Crystal  Symmetry  System  Method  Volume [Å^3/atom]  lab value
FeRuRhGe  F-43m  -  HSE12  13.3  -
tetragonal La1 Mg1 Si1  I4/mmm  -  r²SCAN  24.9  -
cubic Ge1 Ti7  Pm-3  -  r2SCAN+SOC  16.7  -
tetragonal Ba4 C4 F2 Mg1 N8  I-4  -  HSE  17.9  -
monoclinic ordered In0.125Ga0.375Al0.5I2  P2  -  HSEsol  39.3  -
hexagonal scandium monotelluride  P63/mmc  (10-10) plane strained biaxially by +1.5%  WC  24.7  unstrained ScTe (P63/mmc): volume 24.71 Å³/atom (293 K, diffraction)
orthorhombic Ba1 N1 O2 Ta1  Imma  -  r²SCAN  13.9  -
trigonal Mo2 S2 Se4 Sn1  P3m1  -  r2SCAN+rVV10  21.4  -
FeCo3  P-6m2  -  r²SCAN  11.0  -
Bi0.125Lu0.875VO4  I41/amd  random mixed crystal  r²SCAN  12.9  -
BaCoF6  R-3m  -  r²SCAN  14.0  -
orthorhombic mercury oxide  -  (001) plane strained biaxially by -1%  r2SCAN+D3(BJ)  16.1  unstrained HgO (Pnma): volume 16.07 Å³/atom (diffraction)